Computed values

Formula & Symmetry & measured & Functional & Cell volume per atom [Å^3/atom] \\
\hline
trigonal Ba$_2$H$_3$Br & P$\bar{3}$m1, no. 164 & volume 21.56 Å³/atom (diffraction) & SevenNet-0 (machine-learned potential) & 22.4 \\